DFT results

| formula | symmetry | system | theory | remark | result | experiment |
|---|---|---|---|---|---|---|
| TiRe (100)/RuGe (100) | - | - | r2SCAN+rVV10 | this method failed a lab check: work of separation | ideal work of separation (W_sep) 4.60 J m⁻² | - |
| Pd3Ag8 | C2/m | - | PBEsol+DMFT | - | maximum PM-phase persistent d-shell moment 0.008 μ_B; largest equal-time local magnetic moment of any d shell 0.542 μ_B; mass enhancement factor 1.005 | - |
| Ca7NiSc16Se32 | C2/m | - | HSEsol | - | computed energy band gap 1.30 eV | - |
| Mg2HfIr2Au | P4/mmm | (001)-oriented surface | DFT (PBEsol) | - | surface formation energy 1.27 J m⁻² | - |
| YCo4Sb2 | P42/mnm | - | r2SCAN meta-GGA | - | Sb 5p electron count per atom (filled states) 3.8; normalized first moment of the occupied Sb 5p projected density of states about EF -4.00 eV | - |
| SrYMg6 | Amm2 | - | r2SCAN meta-GGA | - | L* value 86; a* 3; CIELAB yellow-blue coordinate b* 7; CIELAB chroma C* 7 | - |
| GdYAgIn | F-43m | Mössbauer hyperfine parameters of 155Gd | r2SCAN meta-GGA | - | isomer shift δ at the Gd site referred to a source embedded in SmPd3 0.35 mm/s; quadrupole coupling eQV_zz at the Gd site 1.36 mm/s; EFG Vzz (Gd) 3.10 ×10²¹ V/m²; Gd quadrupolar asymmetry parameter ηQ 0.00 | - |
| Ba2Sb2O7 | Imma | - | r2SCAN meta-GGA | - | density ρ 6.402 g/cc; energy above the convex hull of competing phases 19 meV per atom; E_coh 4.85 eV atom⁻¹ | - |
| zinc tellurite | Pbca | - | r2SCAN meta-GGA | - | density ρ 5.56 g/cc; energy above the convex hull of competing phases 0 meV per atom; E_coh 3.78 eV atom⁻¹ | density 5.31 g/cm³ (experimental, not X-ray density) |
| Sc3AsS2 | P-3m1 | - | r2SCAN meta-GGA | - | N_3d(EF) of Sc in states/(eV·Sc atom) 0.77; N_4s(EF) of As in states/(eV·As atom) 0.004; N_4p(EF) of As in states/(eV·As atom) 0.075; N_3p(EF) of S in states/(eV·S atom) 0.062 | - |
| PtCoO2 delafossite | - | +3% shear, axes [1-100] and [11-20] | r2SCAN meta-GGA | - | bulk resistivity at room temperature 3.6 μΩ·cm | unstrained PtCoO2 (R-3m): resistivity 1.82 μΩ cm (in the basal plane, 295 K, ion-beam-patterned bars) |
| LN-type zinc metastannate | - | n-type carriers | HSE06 + SOC | - | Seebeck coefficient S at T = 300 K and doping concentration 1e+18 cm⁻³ -310 μV K⁻¹; Seebeck coefficient S at T = 300 K and doping concentration 1e+19 cm⁻³ -133 μV K⁻¹; Seebeck coefficient S at T = 300 K and doping concentration 1e+20 cm⁻³ -35 μV K⁻¹ | - |